Calculated properties

| crystal | space group | case | functional | remark | result | observed |
|---|---|---|---|---|---|---|
| Re2O3 | R-3c | - | DFT (PBE) | - | modulus of rigidity (G) 132 GPa; Young's modulus of elasticity 345 GPa | - |
| VCsBr3 | P6_3/mmc | transition: Néel | PBE force theorem | - | θCW (magnetic force theorem) -363 K | - |
| ScOCl | P4/nmm | - | hybrid DFT (HSE06) | - | computed Eg (direct) 5.86 eV | - |
| khatyrkite (CuAl2) | - | - | PET-OMAD-S (machine-learned potential) | - | C44 29.27 GPa; Hill-averaged Poisson ratio 0.344; vL (polycrystal) 5.744 km s⁻¹; transverse wave speed cT in a polycrystalline solid 2.802 km s⁻¹; elastic Debye temperature θD 384.7 K | Poisson's ratio 0.34, Debye temperature 402 K (single crystal, from elastic constants, pulse-echo-overlap elastic constants at 4.2 K) |
| Li6Co3I14 | P-1 | - | DFT (r2SCAN) | - | V/N 31.0 A^3/atom | - |
| Heusler Ni2ZrIn | Fm-3m | - | DFT (r2SCAN) | - | formation enthalpy -0.44 eV atom⁻¹ | - |
| CdTe | - | +0.75% isotropic strain within the (111) plane | PET-OMat-S+D3(BJ) (machine-learned potential) | - | energy difference ΔE with respect to the unstrained lattice 0.678 meV/atom; half-trace of the in-plane stress tensor (compression negative) 0.442 GPa | - |
| Y4GeTe4 | P-3m1 | - | hybrid DFT (HSE06) | - | computed Eg (direct) 0.95 eV | - |
| VCeB4 | P6/mmm | - | DFT (r2SCAN) | - | ρ 6.59 g/cm³; formation energy with respect to competing phases 61 meV/atom; atomization energy per atom 6.23 eV atom⁻¹; DOS(EF) 0.41 per eV per atom | - |
| AlVNAs | P3m1 | - | MACE-MPA-0 (machine-learned potential) | doubtful: it relaxed to a cell whose proportions differ from the given one's by over 8% | C44 44.32 GPa; Hill-averaged Poisson ratio 0.357; vL (polycrystal) 5.774 km s⁻¹; transverse wave speed cT in a polycrystalline solid 2.726 km s⁻¹; elastic Debye temperature θD 365.9 K | - |
| AlGaInP3 | P3m1 | uniaxial strain ∥ [0001]: +0.8% | DFT-LDA | - | V/N 21.6 A^3/atom | - |
| FrCuCl3 | I4/mcm | - | r²SCAN+rVV10 | - | ρ 4.96 g/cm³; formation energy with respect to competing phases 13 meV/atom; DOS(EF) 0.15 per eV per atom | - |